Within PET-OMAD-S (machine-learned potential), gamma-CuI is found to have a G$_{VRH}$ of 15.19 GPa, an E$_{Hill}$ of 41.28 GPa, a C11 of 59.94 GPa, a C12 of 43.13 GPa, a C44 of 22.56 GPa and a max. Γ phonon freq. (computed cell) of 154.7 cm-1. In the lab, it shows a C11 of 45.1 GPa (sphalerite), a C12 of 30.7 GPa (sphalerite) and a C44 of 18.2 GPa (sphalerite). Within r2SCAN+U+rVV10, monoclinic tungsten molybdenum chloride W$_{3}$Mo$_{2}$Cl$_{15}$ (C2/m) is found to have a maximum magnetic moment on an individual atom of 2.13 μB, a magnetization of 0.00 T and a ferromagnetic stabilization energy relative to the lowest competing magnetic order of -34 meV per magnetic atom. Within r2SCAN+rVV10, trigonal GeAsSe (P$\bar{3}$m1) is found to have an average volume per atom of 22.8 Å³ per atom. Experiment gives GeAsSe (Pnna) a volume of 24.94 Å³/atom (diffraction). Within HSE06@PBE, tetragonal magnesium lead oxide MgPbO$_{2}$ (P4mm) (at a pressure of 3 GPa) is found to have a calculated minimum direct energy gap of 3.118 eV. trigonal mercury zinc sulfide HgZnS$_{2}$ (P3m1) (-1.2% equibiaxial strain in (0001)) was studied in HSE06@PBE, where its calculated bandgap energy equals 1.43 eV. Within PBEsol, cubic intermetallic LiLuRh$_{2}$ (Fm$\bar{3}$m) is found to have an average volume per atom of 15.2 Å³ per atom. Within HSE06, Zn3In2Se6 (R3) is found to have a calculated bandgap energy of 1.89 eV. Within rVV10, a substitutional Cu impurity at the Au site (Cu$_{Au}$) (next to 6 Ga and 3 Zn) in trigonal intermetallic AuZnGa (P31m) (on 1 of 9 sublattice sites) is found to have a mean density of states in a window of roughly ±0.4 eV centred on E$_{F}$ of 0.288 states/eV per atom. Within PBEsol, SrMgVN3 (P21) is found to have a D$_{calc}$ of 4.00 g/cm³. Within PBE, orthorhombic BiSc$_{3}$O$_{4}$Se$_{2}$ (Amm2) is found to have a mean interatomic distance between scandium and its 4 nearest neighbouring atoms of 2.085 Å. Within r2SCAN, cubic potassium calcium beryllium fluoride K$_{2}$CaBeF$_{6}$ (Fm$\bar{3}$m) is found to have a D$_{calc}$ of 3.12 g/cm³, a formation energy ΔE$_{cp}$ relative to the most competing phases of 153 meV atom⁻¹ and a cohesive energy of 4.73 eV atom⁻¹. tetragonal intermetallic LiTiAl$_{2}$ (I4/mmm) was studied in r2SCAN, where its calculated bandgap energy equals 0.00 eV. cubic indium fluoride InF (Fm$\bar{3}$m) was studied in PBE, where its magnetic moment per atom equals 0.00 μB/atom. Within r2SCAN+rVV10, Li2MnCl4 (Cmmm) is found to have a magnetic moment per atom of 0.00 μB/atom. Within phonons alone in PBEsol, at 300 K, orthorhombic strontium zinc silicide SrZnSi$_{2}$ (Cmcm) is found to have an electron mean free path at 300 K of 7.4 nm. EuOS (Cmce) was studied in r2SCAN (remark: the magnetic order is undecided), where its maximum magnetic moment on an individual atom equals 6.08 μB, its magnetization equals 1.33 T, its abs(P(E$_{F}$)) equals 91 % and its ferromagnetic stabilization energy relative to the lowest competing magnetic order equals 3 meV per magnetic atom. rhombohedral sodium thallium oxide NaTlO$_{2}$ (R$\bar{3}$m) was studied in PBEsol, where its average volume per atom equals 13.4 Å³ per atom. Within PBEsol, AlNb$_{2}$C MAX phase (at a pressure of 6 GPa) is found to have a mean density of states in a window of roughly ±0.2 eV centred on E$_{F}$ of 0.376 states/eV per atom. Within PBEsol, B2 AlNi is found to have a VRH Poisson's ratio of 0.306, a longitudinal acoustic velocity (polycrystalline average) of 6.741 km s⁻¹, a polycrystalline shear wave velocity of 3.563 km s⁻¹ and a Debye temperature from elastic wave velocities of 522.0 K. Measurements on AlNi (Pm-3m) find a Poisson's ratio of 0.31 (single crystal, aggregate average of measured single-crystal constants). trigonal Nb$_{2}$InCS$_{2}$ (P$\bar{3}$m1) was studied in r2SCAN+rVV10, where its D$_{calc}$ equals 5.91 g/cm³, its formation energy ΔE$_{cp}$ relative to the most competing phases equals 37 meV atom⁻¹, its cohesive energy equals 5.90 eV atom⁻¹ and its DOS at E$_{F}$ equals 0.35 per eV per atom. LaNi4Zn (F-43m) was studied in r2SCAN, where its D$_{calc}$ equals 8.50 g/cm³, its cohesive energy equals 4.24 eV atom⁻¹ and its DOS at E$_{F}$ equals 0.46 per eV per atom. Within PBEsol, hcp Hf (remark: without LO-TO splitting) is found to have a highest-frequency Γ mode without LO–TO splitting of 105 cm-1. orthorhombic intermetallic YSn$_{2}$ (Cmcm) was studied in r2SCAN, where its average volume per atom equals 26.4 Å³ per atom. rhombohedral lithium iron fluoride Li$_{3}$FeF$_{6}$ (R3) (double counting: following, kelvin: 600) was studied in PBEsol+DMFT at 600 K, where its spectral weight on magnetic ions normalised to the total at the poorer edge of the DMFT energy gap, assigned 0 if there is no gap or a broad band sets it equals 49 %.